At the r²SCAN level, Hf2NbOTi [P4/mmm] shows a calculated band gap of 0.00 eV.
According to B1WC, ordered Mg0.5Cd0.5S [R3m] (+0.5% strain applied along the [0001] axis) has a calculated band gap of 2.84 eV.
At the r2SCAN+U+rVV10 level, Bi2Co2O5 [Pca2_1] shows a calculated band gap of 1.29 eV.
At the GGA-PBEsol level, PbGe9 [I-4m2] (+0.5% biaxial strain in the (100) plane) shows a calculated band gap of 0.00 eV.
According to HSE, hemimorphite (Zn4Si2O7(OH)2·H2O) has a calculated band gap of 5.23 eV.
At the HSE level, RhSbTe [P2_13] shows a calculated band gap of 0.75 eV.
According to HSE, C11H12N4O3S [P-1] has a calculated band gap of 3.52 eV.
According to HSE, SnSe (stannous selenide) [I4/m] (P = 2 GPa) has a calculated band gap of 0.94 eV. Experiment gives SnSe (orthorhombic layered, Pnma) at ambient pressure a band gap of 0.98 eV (80 K, optical absorption).